AsPd2SbSr (space group P4/nmm, #129) by r2SCAN meta-GGA -> average volume per atom 21.8 Å³ per atom
Ca2Ga3Zn (space group Fmmm, #69) by r2SCAN meta-GGA -> reflectance at a wavelength of 450 nm 49 %, reflectance at a wavelength of 550 nm 67 %, reflectance at a wavelength of 633 nm 70 %, reflectance at a wavelength of 650 nm 69 %
HfTi2Se6 (space group P-31m) by vdW-DF-C09 -> average volume per atom 22.3 Å³ per atom
Li2Ni2O6Pt (space group C2/m, #12) by r2SCAN+U -> magnetization M 0.00 μ_B/atom
5H-CaAlSi (space group P-6m2) by r2SCAN meta-GGA -> mean onsite force constant of the calcium atoms 66 N/m, mean onsite force constant of the aluminum atoms 129 N/m, mean onsite force constant of the silicon atoms 130 N/m
AlLiSe2 (space group Aem2, #39) by TASK (remark: doubtful) -> directional harmonic mean hole mass ⟨1/mh*⟩⁻¹ 1.216 m_e
K5Mo4O16Yb (space group C2/c, #15) by r2SCAN meta-GGA -> separation of the two highest valence bands in the VBM spin channel 0.00 eV, energy distance to the opposite-spin VBM 0.24 eV
Se (space group R-3, #148) by LDA (VWN) -> calculated minimum direct energy gap 1.133 eV; vs observed: Se (P3221): smallest direct gap 1.95 eV (at an unstated temperature)
BaBi2Ca2O7 (space group I4/mmm, #139) by r2SCAN meta-GGA -> reflectance at a wavelength of 450 nm 13 %, reflectance at a wavelength of 550 nm 10 %, reflectance at a wavelength of 633 nm 7 %, reflectance at a wavelength of 650 nm 6 %
Cu8Al2Si (space group C2/m), (112) surface by r2SCAN meta-GGA -> electron work function 4.84 eV
SrCoRuO6 (space group P312) by r2SCAN+U -> distance to the convex hull 50 meV/atom, theoretical density 4.93 g/cm^3
Cu7O8 (space group Immm, #71), double counting: following, bands: r2scan, kelvin: 600 by r2SCAN+DMFT at 600 K, paramagnetic, with an assumed rate for phonons -> ρ_DMFT(600 K) 336 micro-ohm cm
2H-MoS2 (space group P63/mmc), O on S's site next to Re on Mo's site by r2SCAN meta-GGA (remark: at or just beyond a band edge in HSE06) -> ε(-/0) − Ev 1.17 eV
Al3AsP2 (space group Imm2, #44), -1.6% biaxial strain parallel to (001) by r2SCAN meta-GGA -> lowest optical phonon frequency at Γ (imaginary shown as negative) 115.9 1/cm, average κL at 300 K 52.84 W/(m K), average lattice thermal conductivity of the isotopically pure crystal at 300 K 52.84 W/(m K)
AuLaSr (space group Cmcm, #63) by r2SCAN meta-GGA -> PDOS(EF) of strontium 4d orbitals per eV per atom of Sr 0.58, PDOS(EF) of lanthanum 5d orbitals per eV per atom of La 1.50, PDOS(EF) of lanthanum 4f orbitals per eV per atom of La 0.10, PDOS(EF) of gold 5d orbitals per eV per atom of Au 0.082
Cl6RuTl2 (space group I4/mmm, #139), Ru-99 Moessbauer spectrometry by r2SCAN+rVV10 -> Ru isomer shift relative to Ru metal -0.37 mm/s, Mössbauer quadrupole coupling of ruthenium 1.48 mm/s, electric field gradient Vzz at Ru 19.2 ×10²¹ V/m², Ru-site field-gradient asymmetry parameter 0.00